Computed values

According to DFT-r2SCAN, SrRh2Zn2B [P4/mmm] has a mean Bader basin volume V_Bader of Sr of 18.1 Å³, a mean Bader basin volume V_Bader of Rh of 18.6 Å³, a mean Bader basin volume V_Bader of Zn of 17.3 Å³ and a mean Bader basin volume V_Bader of B of 9.3 Å³.

According to r2SCAN + spin-orbit coupling, mobile holes (h⁺) in scheelite-type SrZnF4 (remark: The holes are so heavy that they may hop rather than move in bands, which the calculation assumes) has a thermoelectric power (TEP) at 900 K with doping of 1e+18 per cubic centimetre of 892 μV/K, a thermoelectric power (TEP) at 900 K with doping of 1e+19 per cubic centimetre of 694 μV/K, a thermoelectric power (TEP) at 900 K with doping of 1e+20 per cubic centimetre of 496 μV/K and a thermoelectric power (TEP) at 900 K with doping of 1e+21 per cubic centimetre of 298 μV/K.

At the LDA (VWN) level, PtNi3 [I4/mmm] (ferromagnetic configuration) shows a magnetic moment of 0.56 Bohr magnetons per atom. Experimentally, Ni0.75Pt0.25 (alloy) has a saturation moment per atom of 0.44 μB.

At the r2SCAN with HSE06 band edges level, O vacancy in Ba3ZnPtO6 [R-3c] (remark: further charges may be stable) shows an E_ZPL (electron capture, initial charge +1) of 2.96 eV, a reorganisation energy λ for electron capture by a centre of charge +1 of 0.88 eV, an avg. phonon energy (e⁻ capture at q = +1) of 43 meV, a lower bound on the Huang–Rhys factor S for electron capture in charge state +1 of 20.5, a classical CC-diagram barrier to nonradiative electron trapping by a defect of charge +1 of 1.23 eV and a peak photon energy emitted if electron capture by the +1 charge state is radiative of 2.08 eV.

According to DFT-r2SCAN, Pd6Zn5 [Immm] has a bare conduction-electron plasma energy Ep of 5.34 eV, a lowest unscreened intraband plasma energy over electric-field directions of 5.12 eV, a plasmonic quality factor −ε1/ε2 at 633 nm of 0.42, a solar absorptivity of the opaque material of 36 %, a luminous transmittance of a 10 nm thick film of 30 % and a spectral width of the indefinite-permittivity range of 0.00 eV.

At the HSE06 + spin-orbit coupling level, Zr2Al4C5 [R-3m] shows an electrical conductivity per relaxation time σ/τ of the undoped material at 300 K of 83 ×10¹⁸ per Ω m s, an electrical conductivity per relaxation time σ/τ of the undoped material at 600 K of 84 ×10¹⁸ per Ω m s and an electrical conductivity per relaxation time σ/τ of the undoped material at 900 K of 87 ×10¹⁸ per Ω m s.

According to DFT-r2SCAN, Sm3WO6(BO3) [P63] has a shear elastic modulus of 63.6 GPa, a Young modulus of 165 GPa, a Poisson's coefficient ν of 0.30, a ρ of 7.50 g/cm3, a K of 139 GPa and a universal anisotropy index (5G_V/GR + KV/KR − 6) of 0.03.

According to r2SCAN+rVV10 with HSE06 band edges, the SrZnO2 (001)/trigonal La2O3 (0001) interface has a valence-band edge of the film above that of the substrate of 0.143 eV and a conduction-band edge of the film above that of the substrate of -1.28 eV.

At the DFT-PBEsol level, Mo substituting for Nb in FeNbGe2 [P4/nmm] (1 in 8) shows a substitution energy of 0.98 eV.

At the DFT-r2SCAN level, a neutral Mg vacancy in C14 YMg2 [P63/mmc] (site 6h at 0.83 0.66 0.25, Mg-rich) shows an energy of formation of 1.50 eV.

According to r2SCAN+U+rVV10, CsCoRhCl6 [C2] has an E_hull of 45 meV/atom and a ρ of 3.25 g/cm3.

At the r2SCAN+D4, for the best-conducting or the mean polarisation level, TiTeSe [P3m1] (remark: above a zero of ε1 at 0.41 eV that is too damped to count) shows a ħω_p of the lowest plasmon (most conductive polarisation or polarisation average) of 6.42 eV.

At the DFT-r2SCAN level, Sc6MgTe2 [P-62m] shows a partial DOS of Sc 3d states at EF per eV and Sc atom of 1.07, a partial DOS of Te 5s states at EF per eV and Te atom of 0.004 and a partial DOS of Te 5p states at EF per eV and Te atom of 0.037.

At the r2SCAN+rVV10 level, Sn5Te6 [R-3m] shows a reflectivity at 450 nm of 59 %, a reflectivity at 550 nm of 67 %, a reflectivity at 633 nm of 62 % and a reflectivity at 650 nm of 61 %.

According to r2SCAN+rVV10, a (10-11)-oriented Hg5Se4S surface [R3m] (terminated by half a plane of Hg, with Se, Hg, Se, Hg and S beneath) has an avg. surface energy γs of 0.38 J/m^2 and an isotropic part of the mean tensile surface stress of 0.2 N/m.

According to r2SCAN+rVV10, Ba6As2NBr3 [C2/m] has an electric field gradient (EFG) Vzz at arsenic nuclei of 3.20 ×10²¹ V/m², an EFG asymmetry parameter η at the As site of 0.02, a magnitude of the As quadrupole coupling constant of 24.1 MHz, a highest nuclear quadrupole resonance frequency of arsenic of 12.0 MHz, an electric field gradient (EFG) Vzz at nitrogen nuclei of 0.48 ×10²¹ V/m² and an EFG asymmetry parameter η at the N site of 0.49.

According to DFT-r2SCAN, a (110)-oriented Pd2AgSb surface [Fm-3m] (6.8 Å slab) has an average nearest-neighbour interatomic distance of 2.742 Å, a slab thickness d between the centres of the outermost atoms of 4.755 Å and a smallest interatomic separation of 2.681 Å.

At the GLLB-SC level, ScGa2AlN4 [Pm] (remark: doubtful) shows a harmonic average of the effective mass of holes over crystal directions of 0.694 m0.

At the r2SCAN+rVV10 level, VOF3 (vanadium oxytrifluoride) [Cm] shows a pressure coefficient of the band gap dE_g/dP of -75.5 meV/GPa, a computed dE_g/d ln V of 1.62 eV, a computed volume deformation potential of the minimum direct band gap of 1.62 eV and a K of 21.4 GPa.

At the r2SCAN+rVV10 level, CuTaNbS4 [P3m1] shows an electric field gradient (EFG) Vzz at copper nuclei of -4.07 ×10²¹ V/m², an EFG asymmetry parameter η at the Cu site of 0.00, a magnitude of the Cu quadrupole coupling constant of 21.7 MHz, a highest nuclear quadrupole resonance frequency of copper of 10.8 MHz, an electric field gradient (EFG) Vzz at tantalum nuclei of -10.8 ×10²¹ V/m² and an EFG asymmetry parameter η at the Ta site of 0.00.

According to r2SCAN+U, Li3Fe3O8 [C2/m] has a ΔEf of -1.57 eV/atom.

According to r2SCAN+rVV10, a film of Ti6Ge5 (010) on Ca2Sn (001) (remark: this method failed a lab check: work of separation) has an interfacial work of separation of 1.65 J/m^2.

According to r2SCAN+rVV10, Tl3CePu2S6 [C2/m] has a magnetic moment of 0.92 Bohr magnetons per atom.

At the r2SCAN+U level, AgCoO2 (silver cobalt oxide) [P6_3/mmc] (T/K = 300) shows a median vg of heat-carrying phonons along the direction of lowest κ of 4.4 km/s and a median lifetime of the phonons responsible for heat conduction along the hardest heat-flow direction of 53 ps.

According to DFT-PBEsol, a (100)-oriented CaLa2Pt2 surface [P4/mbm] (11.9 Å slab) has a DOS within ~0.2 eV of EF of 0.908 states/eV per atom.

According to DFT-r2SCAN, VZn2 [I4/mmm] has a real part of the relative permittivity at 633 nm of 8.6 and an ε2 at 633 nm of 29.

At the r2SCAN+rVV10 level, amorphous Zn79Al21 oxide (remark: a learned potential made the glass) shows a specific heat capacity in the harmonic approximation at 500 K of 0.628 J/(g K) and a specific heat capacity in the harmonic approximation at 600 K of 0.648 J/(g K).

At the r2SCAN+rVV10 level, La3PSe2 [C2/m] shows an intraband plasma frequency of 3.90 eV, a √⟨v_F²⟩ of 6.12 ×10⁵ m/s, an interconnect figure of merit ρλ of 20.7 ×10⁻¹⁶ Ω m², a minimum plasma frequency of 3.64 eV, a Drude plasma energy (maximum over directions) of 4.04 eV and a product of resistivity and electron mean free path along the most favourable axis of 19.1 ×10⁻¹⁶ Ω m².

At the HSE06 + spin-orbit coupling level, mobile holes (h⁺) in YNbO4 (yttrium niobate) [P2/c] shows a thermoelectric power (TEP) at 600 K with doping of 1e+18 per cubic centimetre of 706 μV/K, a thermoelectric power (TEP) at 600 K with doping of 1e+19 per cubic centimetre of 508 μV/K, a thermoelectric power (TEP) at 600 K with doping of 1e+20 per cubic centimetre of 315 μV/K and a thermoelectric power (TEP) at 600 K with doping of 1e+21 per cubic centimetre of 159 μV/K.

According to r2SCAN+U+rVV10, MnO2 [Pbcn] has an atomic volume of 9.1 A^3/atom. Measurements on MnO2 (P42/mnm) find a volume of 9.24 Å³/atom (diffraction).

At the DFT-HSE06 level, BaPb3Se4 [Cmmm] shows a lowest zone-centre optic mode frequency (negative when imaginary) of -46.73 cm^-1.

According to PET-MAD-S 1.6 (machine-learned potential), NbTi5C6 [P-3m1] (+3% axial strain in the [0001] direction) has a lowest zone-centre optic mode frequency (negative when imaginary) of 102.0 cm^-1.